We ran DFT (r2SCAN) on Os4TaSc3 in No. 229 and found that its magnetic moment is 0.0 μB per atom.

In experiments on SrFeO3 (Pm-3m), the saturation moment per atom is 0.7 μB (in a saturating field, 4 K, pulsed-field magnetization along [111]). We ran MS-B86bl on cubic perovskite SrFeO3 in Pm-3m and found that its magnetic moment is 0.7 μB per atom.